Simulation summary

We ran HSE06 hybrid DFT on NbZrO₂Cl₄ (#2) and found that its computed smallest valence-to-conduction band separation at the same k-point is 2.67 eV.
We ran HSE06 hybrid DFT on LiAgPS3 (P-31m) and found that its computed smallest valence-to-conduction band separation at the same k-point is 2.78 eV.
When cubic perovskite RbMgF3 (Pm-3m) is calculated with HSE06 hybrid DFT, the computed smallest valence-to-conduction band separation at the same k-point is 9.73 eV.
We ran HSE06 hybrid DFT on CaSrNF (#160) and found that its computed smallest valence-to-conduction band separation at the same k-point is 2.88 eV.
When Cs₂PdBr₄ (cesium tetrabromopalladate(II)) (#123) is calculated with HSE06 hybrid DFT, the computed smallest valence-to-conduction band separation at the same k-point is 2.82 eV.
When VKTe₂ (#11) is calculated with DFT (PBE), the computed smallest valence-to-conduction band separation at the same k-point is 0.40 eV.
When SnMn₄Te₅ (#20) is calculated with r²SCAN+rVV10, the computed smallest valence-to-conduction band separation at the same k-point is 0.83 eV.
In experiments on KCd(CO3)F (P-6m2), the optical gap is 5.46 eV (powder, UV-vis diffuse reflectance). When KCd(CO3)F (P-6m2) is calculated with HSE06 hybrid DFT, the computed smallest valence-to-conduction band separation at the same k-point is 3.84 eV.
We ran HSE06 hybrid DFT on SnHgRb₂Te₄ (#121) and found that its computed smallest valence-to-conduction band separation at the same k-point is 1.58 eV and its computed SOC-corrected band gap is 0.99 eV.
When PdZnF₆ (#148) is calculated with HSE06 hybrid DFT, the computed smallest valence-to-conduction band separation at the same k-point is 3.92 eV.
We ran HSE06 hybrid DFT on half-Heusler PdLuSb and found that its computed smallest valence-to-conduction band separation at the same k-point is 1.09 eV and its volumetric mass density is 9.79 g cm⁻³.
We ran HSE06 hybrid DFT on VO(PO₄) (vanadyl phosphate) (#12) and found that its computed smallest valence-to-conduction band separation at the same k-point is 3.64 eV.
We ran rev-vdW-DF2 on Na3HO (P63mc) and found that its computed smallest valence-to-conduction band separation at the same k-point is 2.29 eV.
We ran DFT (PBE) on Na₂SO₄ (sodium sulfate) (#82) and found that its computed smallest valence-to-conduction band separation at the same k-point is 4.61 eV.
We ran HSE06+D3 on Bi2S2IBr (P21/m) and found that its computed smallest valence-to-conduction band separation at the same k-point is 1.83 eV, its volumetric mass density is 6.13 g cm⁻³ and its decomposition energy ΔE_d (compound minus competing phases) is 82 meV atom⁻¹.
When CuTb₃GeO₇ (#173) is calculated with HSE06 hybrid DFT (remark: 4f levels left out), the computed smallest valence-to-conduction band separation at the same k-point is 3.55 eV.
When AlBiSiO₅ (#15) is calculated with DFT (PBE), the computed smallest valence-to-conduction band separation at the same k-point is 2.80 eV.
We ran HSE06 hybrid DFT on Ag2BeGeTe4 (I-4) and found that its computed smallest valence-to-conduction band separation at the same k-point is 1.20 eV.
When TlAsO3 (P-421c) (no spin) is calculated with r²SCAN+rVV10, the computed smallest valence-to-conduction band separation at the same k-point is 2.88 eV.
We ran HSE06 hybrid DFT on LiNbCl₆ (lithium hexachloroniobate) (#148) and found that its computed smallest valence-to-conduction band separation at the same k-point is 3.24 eV.
When LiAcS₂O₈ (#164) is calculated with HSE06 hybrid DFT, the computed smallest valence-to-conduction band separation at the same k-point is 7.35 eV.
We ran HSE06 hybrid DFT on AlSrSiN₃ (#4) and found that its computed smallest valence-to-conduction band separation at the same k-point is 4.76 eV.
We ran HSE06 hybrid DFT on PdNa₂P₂ (#61) and found that its computed smallest valence-to-conduction band separation at the same k-point is 0.89 eV.
We ran HSE06 hybrid DFT on SnSrBaS₄ (#40) and found that its computed smallest valence-to-conduction band separation at the same k-point is 3.52 eV.
We ran HSE06 hybrid DFT on NbSe₂I₂ (#12) and found that its computed smallest valence-to-conduction band separation at the same k-point is 1.88 eV.
We ran HSE06 hybrid DFT on KMn2AuAs2 (I4mm) and found that its computed smallest valence-to-conduction band separation at the same k-point is 1.28 eV.
In experiments on W2CuBiO8 (P-1), the smallest direct gap is 1.97 eV (triclinic, powder, steady-state photoluminescence). We ran HSE06 hybrid DFT on W₂CuBiO₈ (#2) and found that its computed smallest valence-to-conduction band separation at the same k-point is 2.61 eV, its volumetric mass density is 7.88 g cm⁻³ and its decomposition energy ΔE_d (compound minus competing phases) is 17 meV atom⁻¹.
When AuNaTe (#63) is calculated with HSE06 hybrid DFT, the computed smallest valence-to-conduction band separation at the same k-point is 2.60 eV, the volumetric mass density is 6.25 g cm⁻³ and the decomposition energy ΔE_d (compound minus competing phases) is 20 meV atom⁻¹.
When AgTl₂LiTe₂ (#115) is calculated with HSE06 hybrid DFT, the computed smallest valence-to-conduction band separation at the same k-point is 1.89 eV.
When SnIn₂CdSe₄ (#121) is calculated with HSE06 hybrid DFT, the computed smallest valence-to-conduction band separation at the same k-point is 0.25 eV.
When Ba₂RbF₅ (#15) is calculated with HSE06 hybrid DFT, the computed smallest valence-to-conduction band separation at the same k-point is 7.22 eV.
We ran r²SCAN+U on MnTiCl5 (P2/c) and found that its computed smallest valence-to-conduction band separation at the same k-point is 1.66 eV.